tetragonal Ca₂ScO₃ (#139) by DFT (r2SCAN) => net magnetic moment μ 0.00 Bohr magnetons per atom
cubic HfIrCuAl (#216) by HISS => calculated VBM–CBM gap 0.00 eV
orthorhombic NaBO₂ (sodium metaborate) (#36) by hybrid DFT (HSE06) => calculated lowest direct band-gap energy E_dir 5.911 eV
orthorhombic Ba₂SnSbS₅ (#36) by r2SCAN+rVV10 => density of states at the Fermi energy including spin-orbit interaction 0.20 per eV per atom
trigonal Cd₂LaS₃ (#164) by DFT-PBEsol => lowest zone-centre optic mode frequency (negative when imaginary) 58.54 1/cm
BaGa4 (I4/mmm), (001) surface, ending in half a plane of Ba over Ga by DFT (r2SCAN) => specific surface energy 0.94 J m-2
monoclinic Fe₂PtPd₄Ni₅ (#6) by SCAN => net magnetic moment μ 0.99 Bohr magnetons per atom
tetragonal La₂NiIr₃Ga₄ (#115) by DFT (r2SCAN) => absorption cross section per unit volume of a small sphere in water from 400 to 700 nm 15 μm²/μm³, absorption cross section per unit volume of a small sphere in water from 700 to 1350 nm 5.8 μm²/μm³
2H-YCuO2 (P63/mmc), (10-11) surface, ending in half a plane of Y over O, from the bulk band edges by hybrid DFT (HSE06) => surface electron affinity χ -0.07 eV
CaFe2O4-type BaLa₂O₄ by GW (G₀W₀@r2SCAN) => calculated lowest direct bandgap 5.07 eV, QP renormalization factor Z_VBM 0.76, quasiparticle weight at the conduction band minimum 0.83, calculated energy gap including spin-orbit interaction 4.99 eV, calculated smallest same-k valence-to-conduction gap with SOC 5.06 eV
orthorhombic NaAs (#19) by DFT (r2SCAN) => bandgap (r2SCAN, SOC not included) 0.87 eV
Li2NiHfO4 (P2/m) by r2SCAN+U => G-modulus 67 GPa, Young's modulus E 169 GPa
tetragonal MnGaSn (#139), 119Sn Mössbauer spectrum by DFT (r2SCAN) => Sn IS vs. CaSnO₃ or SnO₂ 2.10 mm/s, tin quadrupole splitting Δ 0.93 mm/s, EFG Vzz (Sn) -11.2 ×10²¹ V/m², Sn-site field-gradient asymmetry parameter 0.00
orthorhombic Ti₂RhIr (#65) by DFT (r2SCAN) => average net Bader charge per Ti atom 1.49 e, average net Bader charge per Rh atom -1.27 e, average net Bader charge per Ir atom -1.72 e
orthorhombic GdMnGe₂O₇ (#67), at T = 300 K by r2SCAN+U => lattice thermal conductivity κL in the a direction 6.3 W/mK, κ_lat (b axis) 6.4 W/mK, κ_lat (c axis) 8.7 W/mK
Sm-type lithium metal (011̄5) surface by r2SCAN+rVV10 => specific surface energy 0.53 J m-2
rhombohedral K₂Np₃TiO₁₂ (#166) by DFT (r2SCAN) => effective mass of conduction electrons within the a–b plane 2.5 m_0
cubic VIrGe (#216) by rSCAN => heat of formation -0.55 eV per atom
Re2P (Pnma) by PET-MAD, Reuss's bound at 300 K, on a structure that the potential relaxed and DFT didn't => compression modulus 237 GPa; vs expt.: bulk modulus = 304 GPa (powder)
rhombohedral Hf₂Ti₃ZnB₈ (#166) by DFT-PBEsol => crystallographic density Dx 7.64 g cm⁻³, decomposition energy (negative if stable) 42 meV atom⁻¹, total DOS at the Fermi energy 0.19 per eV per atom
rhombohedral Y₂CBr₂ (#166), isolated sheet, 2-layer by r2SCAN+D3(BJ)-ATM => cleavage energy Ecl 0.21 J m-2
monoclinic Zr₂GeSi (#11) by hybrid DFT (HSE06) => calculated VBM–CBM gap 0.00 eV
monoclinic C₁₂H₁₁Br₄NO₂ (#4) by r2SCAN+rVV10 => ΔE(VB1–VB2) 0.00 eV
cubic Y₆ScTe₈ (#225) by r2SCAN+rVV10 => absorption cross section per unit volume of a small sphere in water from 400 to 700 nm 11 μm²/μm³, absorption cross section per unit volume of a small sphere in water from 700 to 1350 nm 25 μm²/μm³